Calculated properties

Ge on In's site next to N on O's site in bixbyite In2O3 (space group Ia-3) was studied in HSE06, where its M_tot (q = +3) equals 1 Bohr magnetons and its M_tot (q = 0) equals 0 Bohr magnetons.

RbNa3Li12Si4O16 (space group I4/m) was studied in r²SCAN, where its E_above_hull equals 0.0 meV atom⁻¹, its crystal binding energy relative to isolated atoms equals 4.93 eV/atom and its mass density equals 2.72 g/cm^3.

HoNi10Si2 (space group P4/nmm, #129) was studied in r²SCAN, where its atomic volume equals 11.6 Å³ per atom. When it is measured, the volume is 11.98 Å³/atom (diffraction).

Within r²SCAN, BaCa2LaCo (space group P4/mmm, #123) is found to have a volume magnetization μ0M of 0.042 T and a P(EF) of -21 %.

an ordered Ta0.5Nb0.5N(10-12) slab (space group P6_3/mmc, #194) was studied in r²SCAN, where its surface energy per unit area equals 2.95 J m⁻².

Within r²SCAN, BaAl2Si2O8 (space group C2/c) is found to have a Vzz(Ba) of -6.77 ×10²¹ V/m², an EFG asymmetry parameter η at the Ba site of 0.88, an abs(CQ) for Ba of 38.7 MHz and a max. NQR freq. (Ba) of 21.7 MHz.

Within r2SCAN+U, ZnCrP2O7 (space group P21/c) (temperature: 300, grain: 50) is found to have a four-phonon contribution to the total scattering rate of heat-carrying phonons at 300 K (BTE, r2SCAN+U) of 20.0 %, a MFP above which phonons contribute half of κL at 300 K from the Boltzmann transport equation with r²SCAN+U of 13.5 nm and a fraction of bulk lattice thermal conductivity retained at a grain size of 50 nm (300 K, r2SCAN+U) of 77.4 %.

Sr2FePaO6 (space group Fm-3m, #225) was studied in r2SCAN+U, where its net spin moment equals 0.00 Bohr magnetons per atom.

Nb6MnSn (space group Pm-3) was studied in r²SCAN, where its average Bader charge of Nb equals 0.25 e, its average Bader charge of Mn equals -0.43 e and its average Bader charge of Sn equals -1.05 e.

Ba4CuNb3O12 (space group Im-3m, #229) was studied in r²SCAN (remark: has imaginary modes; may be too low, without LO-TO splitting), where its phonon cutoff frequency equals 783 cm^-1.

Within r²SCAN, ordered MnAs0.75P0.25 (space group Pmm2, #25) is found to have a density of states at the Fermi energy of 0.41 per eV per atom.

Within r²SCAN, Sr2Ti7O16 (space group R-3, #148) is found to have an average electron effective mass of 7.00 m0.

Y4Te2SeS4 (space group C2/m) (at 300 K) was studied in r2SCAN+rVV10, where its lattice thermal conductivity along the a axis within a single 100 nm grain equals 2.3 W/(m K), its b-axis lattice thermal conductivity of a single 100 nm grain equals 1.7 W/(m K) and its κL along c in a single 100 nm grain equals 2.3 W/(m K).

Within LDA, PtNi5 (space group Cmmm, #65) (lattice parameters set to CoNi5 values) is found to have a net spin moment of 0.52 Bohr magnetons per atom.

Pd4Cu (space group I4/mmm, #139) was studied in r²SCAN, where its average Bader charge of Pd equals -0.07 e and its average Bader charge of Cu equals 0.26 e.

orthorhombic strontium hydride was studied in PBE+D3, where its a-axis lattice constant equals 6.257 Å, its lattice constant b equals 3.810 Å and its cell parameter along the c axis equals 7.218 Å. As measured, it has a = 6.382, b = 3.874, c = 7.322 Å (powder X-ray diffraction, on the paper's own axes).